Simulation summary

When Ga3PSe3 (space group Pmn21) is calculated with DFT (r2SCAN), the volume is 23.7 Å³/atom. When Mg₆Pt₂Sn (space group No. 71) is calculated with DFT (r2SCAN), the volume is 20.6 Å³/atom. When C₁₆H₁₀Br₂F₄N₆O₂ (space group No. 2) is calculated with r²SCAN+rVV10, the volume is 10.9 Å³/atom. In the lab, C16H10Br2F4N6O2 (P-1) shows a volume of 11.88 Å³/atom (293 K, diffraction). When quadruple perovskite SmCu₃Fe₄O₁₂ is calculated with r²SCAN+U, the volume is 10.1 Å³/atom. Experiment gives it a volume of 10.03 Å³/atom (100 K, diffraction). When Mg₂Zr₇ (space group No. 162) is calculated with DFT (r2SCAN), the volume is 23.4 Å³/atom. When Hg₂Ge₂SeS (space group No. 25) (periodic 1/1 multilayer) is calculated with DFT (PBEsol) (remark: doubtful), the volume is 23.5 Å³/atom. When trirutile-type magnesium bismuthate is calculated with r²SCAN+rVV10, the volume is 12.6 Å³/atom. We ran r²SCAN+D3(BJ) on WMo2Se4Te2 (space group P3m1) (+3.6% uniaxial strain along [11-20]) and found that its volume is 23.2 Å³/atom.